Mn3Cs2Te4 in Ibam, #72, compare: mixture by RPBE against the same mixture -> energy in RPBE above the mixture of its competing phases -98 meV per atom
BaSr2Al3Ge3H3 in R3 by DFT-PBEsol -> bulk modulus 52 GPa
Sn2Mg3S2 in R-3m, #166 by DFT-PBEsol -> calculated band gap 0.00 eV
TlPSe2S in P42/mnm by r2SCAN+rVV10 -> volume 28.1 Å³/atom
SnAg2Au in P-6m2, #187 by DFT-PBEsol (remark: doubtful) -> resistivity from phonons at 300 K (in the basal plane) 8.684 μΩ cm, resistivity from phonons at 300 K (along c) 12.20 μΩ cm, electron-phonon coupling constant λ 0.550
VBr2 in Pnn2, #34 by r2SCAN+rVV10 -> calculated least direct gap 1.97 eV
Li2TlSb in Fm-3m, #225 by PBE0@PBE -> calculated band gap 0.96 eV
Zn4Au3Ir in R3, #146 by DFT (r2SCAN) -> formation energy -0.19 eV/atom
ordered Mg0.5Cd0.5S in P-4m2, #115, biaxially strained by +1% in the (001) plane by DFT-PBEsol -> lowest optical phonon at the zone centre (negative if imaginary) 82.52 cm⁻¹, mean lattice thermal conductivity at 300 K 11.32 W/(m K), lattice thermal conductivity across the c axis at 300 K 12.41 W/(m K), lattice thermal conductivity along the c axis at 300 K 9.129 W/(m K), mean lattice thermal conductivity at 300 K with a single isotope of each element 11.66 W/(m K)
Na2Be2AsSb in P-6m2 by DFT-PBEsol -> bulk modulus 41 GPa
YHoCl6 in F222, #22 by r2SCAN+rVV10 (remark: 4f levels left out) -> calculated least direct gap 5.15 eV
zinc-blende ZnSe in F-43m, #216, biaxially strained by -2.4% in the (001) plane by DFT-PBEsol -> volume 21.9 Å³/atom; vs observed: unstrained ZnSe (F-43m): volume = 22.76 Å³/atom (diffraction)